formula; space group; case; experimental value; method; remark; net moment [μB per atom]
orthorhombic InHg5Sr2; Pmmn; -; -; r2SCAN; -; 0.00
Bi2Po2Te; R-3m; -; -; r2SCAN+rVV10; -; 0.00
orthorhombic RuTiZrPb3O9; Amm2; +2.4% biaxial strain in the (100) plane; -; r2SCAN; -; 0.13
hexagonal In4Co2La3; P-6; -; -; r2SCAN; -; 0.00
orthorhombic MnBaF4; Cmc2_1; -; -; r2SCAN+U; -; 0.00
monoclinic NiRb3O3; C2/m; -; -; r2SCAN+U; -; 0.00
rhombohedral ordered Mg0.5Zn0.5O; R-3m; -; -; r2SCAN; -; 0.00
trigonal BiGeTe3; P-31m; -; -; r2SCAN+rVV10; -; 0.00
tetragonal PuInOS2; P4/nmm; -; -; r2SCAN; -; 0.92
orthorhombic Cr2NbC2; Cmcm; -; -; r2SCAN; -; 0.00
orthorhombic Ba5B3O9Br; C222_1; -; -; PBE0; -; 0.00
cubic Cu3Ta; Fm-3m; -; -; r2SCAN; -; 0.00
Y2CoNiZn; Imm2; -; -; r2SCAN; -; 0.00
tetragonal ordered Ba0.5Sr0.5FeO3; P4/mmm; -; -; OFR2; -; 0.73
Heusler Co2MnSi; -; +4.5% biaxial strain in the (110) plane, other dimensions held; unstrained Co2MnSi (Heusler L2_1, Fm-3m): saturation moment per atom 1.25 μB (low temperature magnetometry); SCAN; -; 1.26
Sn2WO5; P21/c; -; -; r2SCAN+rVV10; -; 0.00
V8Al7; P42/mnm; -; -; r2SCAN; -; 0.00
Cs2NaYbCl6; Fm-3m; -; -; r2SCAN+rVV10; -; 0.00
monoclinic PuLi2Rb2O4; C2/m; -; -; r2SCAN; -; 0.00
cubic PtIrBa2O6; Fm-3m; -; -; r2SCAN; "not the ground state; doubtful"; 0.32
monoclinic SnPd3Mn2; C2/m; -; -; r2SCAN; -; 0.00
orthorhombic NpCaS3; Pnma; -; -; r2SCAN; -; 0.60
orthorhombic Cd2HgSe2S; Imm2; -; -; r2SCAN+rVV10; -; 0.00
rhombohedral NbHf2CoS6; R-3; -; -; r2SCAN; -; 0.00